Calculations on PdSO3 (palladium sulfite) in P21/m with r²SCAN+rVV10 yield a calculated band gap of 1.07 eV.
With HSE06, we obtain for BaLu2O4 in Cmcm a calculated band gap of 4.38 eV.
With r2SCAN, we obtain for Na2W4O13 (sodium tetratungstate) in P-1 a calculated band gap of 3.05 eV.
Calculations on Au2AgPSe4 in I222 (at 1.5 GPa) with HISS yield a calculated band gap of 1.89 eV.
With HSE06, we obtain for GaIn2S in Cmcm (ε_biax = -2% in the (010) plane) a calculated band gap of 0.00 eV.
Calculations on Pu2Ba3LiO9 in Cm with HSE06 yield a calculated band gap of 2.51 eV.
With HSE06, we obtain for BaMgZnGa2 in I-4m2 a calculated band gap of 0.00 eV.
Calculations on Ra2Al2O5 in Ima2 with r2SCAN yield a calculated band gap of 3.07 eV.
Calculations on VNb3S10 in Pm with GW (G0W0 from HSE06) yield a calculated band gap of 1.21 eV.
With HSE06, we obtain for CrSbS3 in Pnma a calculated band gap of 1.63 eV. When CrSbS3 (Pnma) is measured, the band gap is 0.9 eV (resistivity against temperature).
Calculations on V3Na2SeS6 in Amm2 with r2SCAN yield a calculated band gap of 0.25 eV.
Calculations on V2MgO4 in Cm with HSE06 yield a calculated band gap of 2.72 eV.
With HSE06, we obtain for Li2MnCl5 in Cm a calculated band gap of 2.42 eV.
Calculations on CaSrI4 in P2/m (ε_biax = -1% in the (100) plane) with r²SCAN-L yield a calculated band gap of 3.94 eV.
Calculations on Ta2Ni7 in C2/m with LDA yield a calculated band gap of 0.00 eV.
With HSE06, we obtain for ZnPdAgSi2 in C2 a calculated band gap of 0.00 eV.
With HSE06, we obtain for LaNbPO in P4/nmm a calculated band gap of 0.00 eV.
With r2SCAN, we obtain for Bi2SbS in R-3m a calculated band gap of 0.00 eV.
With r2SCAN, we obtain for Ca2PtO4 in Cmmm (at 12 GPa) a calculated band gap of 1.67 eV.
Calculations on Al2TiO5 in C2/m with r2SCAN yield a calculated band gap of 2.69 eV.
Calculations on Mo2TaRuSc17O36 in P1 with r2SCAN yield a calculated band gap of 0.97 eV.
With r2SCAN, we obtain for MnHoSi in Pnma (remark: 4f levels left out) a calculated band gap of 0.00 eV.
Calculations on Pd4CoFeTa2 in Cmmm with HSE06 yield a calculated band gap of 0.00 eV.
With HSE06, we obtain for PaSrNa2S4 in I-4m2 a calculated band gap of 2.06 eV.
With r2SCAN, we obtain for HfGeSi2O8 in P3 (+1.6% biaxial strain in the (0001) plane, other dimensions held) a calculated band gap of 5.18 eV.
Calculations on AcCu3Li4F12 in Im-3 with HSE06 yield a calculated band gap of 0.00 eV.
With PBEsol+D3, we obtain for wurtzite beryllium sulfide (ε_biax = +1% in the (0001) plane) a calculated band gap of 4.81 eV. In experiments on unstrained BeS (F-43m), the band gap is 5.5 eV.
With r²SCAN+U, we obtain for CrFeO3 in R-3 a calculated band gap of 1.71 eV. In the lab, CrFeO3 (alloy, R-3c) shows a band gap of 1.67 eV (diffuse reflectance at room temperature).
Calculations on PoAlGaS4 in I-4 with BLYP yield a calculated band gap of 1.71 eV.
With r2SCAN, we obtain for Ba2Ni2GeP in Cmc21 a calculated band gap of 0.00 eV.
With optPBE-vdW, we obtain for Rb4OBr2 in I4/mmm a calculated band gap of 0.39 eV.
Calculations on AlGa3N4 in I-42m (ε = -4.5% along [001], all other strain components zero) with mBJ yield a calculated band gap of 3.64 eV. In the lab, Al0.25Ga0.75N (alloy, amorphous) shows an optical gap of 4.1 eV (film, from transmission cutoff near 300 nm, UV-visible transmission).